compound; space group; case; method; remark; result; lab value
Ca2Ni2Si; C2/c; -; r2SCAN; -; "ε_2^inter(3 eV) 8.4; ε_2^inter(5 eV) 5.0"; -
Tl2Te3; Cc; geometry optimized at the r²SCAN+rVV10 level; G0W0 from r2SCAN; -; theoretical energy band gap 0.75 eV; Tl2Te3 (C2/c): band gap 0.7 eV
MgZn3S2Te2; R3m; -; HSE06; -; "theoretical lowest direct bandgap 1.411 eV; hole eff. mass (directional harmonic avg.) 0.355 m_e"; -
CuPdPt2O6; Cmmm; -; r2SCAN; -; DOS at the Fermi level (SOC included) 0.20 per eV per atom; -
CsLaZnTe3; Cmcm; -; r2SCAN+rVV10; -; enthalpy of formation -1.35 eV per atom; -
film of P2_12_12_1 KAs (001) on R-3m KErS2 (0001); -; -; r2SCAN+rVV10; -; "work of separation W_sep 0.596 J/m2; minimum distance across the interface d_min 2.95 Å; interface dipole barrier 1.59 eV"; -
Ti2TaAl9; Fmmm; -; r2SCAN; -; "electron-phonon coupling strength λ 0.151; conduction-electron mean free path at room temperature 16.38 nm"; -
CaPtBr5; C2/c; -; r2SCAN+rVV10; -; D(E_F) 0.10 per eV per atom; -
LaRhSe; P3m1; -; r2SCAN; -; atomic volume 21.6 A^3/atom; -
YxSc1−xVO4 (x = 0.35); I4_1/a; randomly substituted solid solution; HSE06; -; "theoretical fundamental gap including spin–orbit effects 4.14 eV; theoretical direct gap E_g^dir 4.14 eV; theoretical band gap bowing parameter 0.30 eV"; -
Ia-3 AgSbF6 (110)/F-43m YPtSb (110) junction; -; -; r2SCAN+rVV10 with HSE06 band edges; -; "hole barrier from AgSbF6 into YPtSb -3.12 eV; electron barrier from YPtSb into AgSbF6 -0.426 eV"; -
LaHfNi2Si2; P-3m1; -; r2SCAN; -; bulk modulus B 124 GPa; -
Mg4RhPdSi2; P-6m2; -; r2SCAN; -; "ε_2^inter(0.5 eV) 13; ε_2^inter(0.75 eV) 21; ε_2^inter(1 eV) 13; ε_2^inter(1.25 eV) 13; ε_2^inter(1.5 eV) 12; ε_2^inter(2 eV) 18"; -
monolayer SnSb2Te4 stacked on monolayer HfNBr; -; -; HSE06 with r2SCAN's spin-orbit shift; -; "theoretical E_g(HfNBr) 2.97 eV; theoretical E_g(SnSb2Te4) 0.585 eV"; -
Rb2K2CdBi2; R-3m; -; PBEsol; -; "elastic stiffness constant C13 4.66 GPa; elastic stiffness constant C33 26.98 GPa; elastic stiffness constant C44 2.56 GPa; ν (Hill average) 0.303; longitudinal sound velocity v_l (polycrystalline) 2.146 km s⁻¹; aggregate shear-wave velocity V_S 1.141 km s⁻¹"; -
MnSi(BO3)2; R-3; -; r2SCAN+U; -; "number of electrons in occupied 3d states per Mn atom 5.2; occupied Mn 3d band center relative to the valence band maximum -1.95 eV; number of electrons in occupied 3p states per Si atom 1.0; occupied Si 3p band center relative to the valence band maximum -6.97 eV; number of electrons in occupied 2p states per B atom 1.0; occupied B 2p band center relative to the valence band maximum -5.94 eV"; -
ScTc2; I4/mmm; -; r2SCAN; -; "ρ 8.32 g/cc; E_compound − E_competing phases 84 meV per atom; cohesion energy 5.75 eV per atom; density of states at the Fermi level 0.49 per eV per atom"; -
AsPO4; Pnma; valence-band holes; r2SCAN + SOC; -; "S at carrier concentration 1e+18 cm⁻³ and T = 900 K 869 μV/K; S at carrier concentration 1e+19 cm⁻³ and T = 900 K 671 μV/K; S at carrier concentration 1e+20 cm⁻³ and T = 900 K 472 μV/K; S at carrier concentration 1e+21 cm⁻³ and T = 900 K 275 μV/K"; -
film of Fm-3m PbSe (111) on R-3m NaHoS2 (0001); -; -; r2SCAN+rVV10; -; "work of separation W_sep 0.76 J/m2; minimum distance across the interface d_min 2.74 Å; interface dipole barrier 1.95 eV"; -
RbPtIrO6; P312; -; r2SCAN; -; enthalpy of formation -0.84 eV per atom; -
MgNi2Ga; P4/mmm; -; PET-OMat-S (machine-learned potential); -; bulk modulus B 123 GPa; -
MnFe2Al3; Pmmm; -; r2SCAN; -; "cohesion energy 4.14 eV per atom; ρ 5.21 g/cc"; -
NiGa2S4; P-3m1; -; r2SCAN+rVV10; -; theoretical energy band gap 1.13 eV; optical gap 1.5 eV (trigonal layered, single crystal, reflectance with Kramers-Kronig analysis)
(001)-oriented CrPS4 surface; C2/m; outermost layer 2 S, subsurface S; r2SCAN+rVV10; -; "cleavage energy per unit area 18.4 meV Å⁻²; azimuthally averaged tensile surface stress 0.1 N/m"; -
Ga2Ti7O6; C2/m; -; r2SCAN; -; enthalpy of formation -2.35 eV per atom; -
α-TeO2; P41212; N on O's site; r2SCAN with HSE06 band edges; -; spectral width of the emission at room temperature (e⁻ capture, initial q = 0) 0.61 eV; -
Li3PS4; Pmn21; -; HSE06; -; theoretical energy band gap 3.93 eV; -
Pd5Pt4In4; I4/m; -; r2SCAN; -; enthalpy of formation -0.48 eV per atom; -
CaOBr; C2/m; two-dimensional crystal, layer count 3; HSE06+D3; -; theoretical energy band gap 4.83 eV; -
C7H7ClCuN; P2_1/c; -; r2SCAN+rVV10; -; "main component V_zz of the EFG tensor at N -5.90 ×10²¹ V/m²; EFG asymmetry parameter η at the N site 0.06; magnitude of e²qQ/h at the N site 2.92 MHz; highest N NQR frequency 2.23 MHz; main component V_zz of the EFG tensor at Cu -3.08 ×10²¹ V/m²; EFG asymmetry parameter η at the Cu site 0.48"; -
SrAuScTe3; P2_1/m; n-type conduction; r2SCAN + SOC; The undoped crystal's own electrons and holes change the coefficient by 10 μV/K or more up to 10¹⁸ per cm³ at 300 K, up to 10¹⁹ at 600 K and up to 10¹⁹ at 900 K, and the second set's often at heavier doping and lower temperature too. Those values, of which some even have their sign reversed, hang on the gap, and on giving electrons and holes the same relaxation time. r2SCAN usually makes a gap too narrow. HSE06 gives these bands a gap of 0.57 eV; "maximum PF/τ at room temperature 3.7 ×10¹⁰ W/(m K² s); maximum PF/τ at 600 K 10 ×10¹⁰ W/(m K² s); maximum PF/τ at 900 K 17 ×10¹⁰ W/(m K² s)"; -
BPSe4; I-4; (100) surface, 5.6 Å film; r2SCAN; -; surface ionisation energy 5.90 eV; -